formula, space group, system, functional, result, experimental value
orthorhombic F6NO2V, "Cmmm, #65", pressurized to 1 GPa, PET-OMat-S+D3(BJ) (machine-learned potential), softest optical mode frequency at q = 0 (negative if unstable) 51.85 1/cm, -
monoclinic Cd2O4Rb2Sr, "C2/m, #12", -, MACE-MPA-0+D3(BJ) (machine-learned potential), softest optical mode frequency at q = 0 (negative if unstable) 64.63 1/cm, -
tetragonal Co2Fe3Mn3Ni2, "P4mm, #99", -, MEAM (force field), softest optical mode frequency at q = 0 (negative if unstable) 50.41 1/cm, -
2H-MoTe2, P63/mmc, -1% biaxial strain in the (0001) plane, r2SCAN+rVV10, softest optical mode frequency at q = 0 (negative if unstable) 23.79 1/cm; lattice thermal conductivity (κxx + κyy + κzz)/3 at 300 K 18.69 W/m-K; κ_lat ⊥ c at 300 K 26.74 W/m-K; c-axis phonon thermal conductivity κph at T = 300 K 2.605 W/m-K; directionally averaged lattice thermal conductivity at 300 K without isotope scattering 19.98 W/m-K, "unstrained MoTe2 (P63/mmc): thermal conductivity = 19 W/(m K) (single crystal, in the basal plane, 300 K, beam-offset TDTR), thermal conductivity = 2.5 W/(m K) (single crystal, along c, 300 K, TDTR)"
AuPd4, I4/mmm, -, PET-MAD-S 1.6 (machine-learned potential), softest optical mode frequency at q = 0 (negative if unstable) 66.75 1/cm, -
cubic BiCuSn, "F-43m, #216", pressurized to 1.5 GPa, r²SCAN, softest optical mode frequency at q = 0 (negative if unstable) 79.73 1/cm, -
SrSnWO6, P312, -, HSE, softest optical mode frequency at q = 0 (negative if unstable) 75.17 1/cm, -
Cd3Zn2Te5, R3m, "+3% uniaxial strain along [11-20], other dimensions held", GGA-PBEsol, softest optical mode frequency at q = 0 (negative if unstable) 23.00 1/cm, -
tetragonal Co6Pd, "I4/mmm, #139", -, PET-OMat-S (machine-learned potential), softest optical mode frequency at q = 0 (negative if unstable) 90.58 1/cm, -
orthorhombic GaMgRu, "Pmmm, #47", -, LDA, softest optical mode frequency at q = 0 (negative if unstable) 148.9 1/cm, -
trigonal Cd4SSn2Te5, "P3m1, #156", -, GGA-PBEsol, softest optical mode frequency at q = 0 (negative if unstable) 27.74 1/cm, -
orthorhombic As2Ga3InSb2, "Amm2, #38", -, r²SCAN, softest optical mode frequency at q = 0 (negative if unstable) 44.31 1/cm, -